[r²SCAN+rVV10] ordered PbHgS1.5Se0.5 (space group R-3m) (remark: doubtful: it includes the strain energy of another functional's geometry): E_f = -0.4 eV atom⁻¹
[hybrid DFT (HSE06)] rubidium dichloroiodide (RbICl2) (space group P63/mmc) (remark: doubtful: it includes the strain energy of another functional's geometry): E_f = -1.2 eV atom⁻¹ [experimental value: RbICl2 (Pnma): formation enthalpy -491.3 kJ/mol (powder, reaction calorimetry with aqueous silver nitrate)]
[DFT (r2SCAN)] BaIrO5Sr2 (space group Immm): E_f = -2.4 eV atom⁻¹
[DFT (r2SCAN)] Ag2Al5 (space group R-3m): E_f = 0.0 eV atom⁻¹
[hybrid DFT (HSE06)] Al7In5O18 (space group P-31m): E_f = -2.5 eV atom⁻¹
[r²SCAN+rVV10] CaCuScTe3 (space group Pnma): E_f = -1.3 eV atom⁻¹
[SCAN+rVV10] 1T-hafnium ditelluride: E_f = -0.9 eV atom⁻¹
[DFT (r2SCAN)] Au3KS2 (space group P-3m1): E_f = -0.5 eV atom⁻¹
[DFT-PBEsol] LiPbRhTi (space group F-43m): E_f = -0.4 eV atom⁻¹
[DFT (r2SCAN)] As4Hf2Ni2Pd2Ti (space group Pm): E_f = -0.8 eV atom⁻¹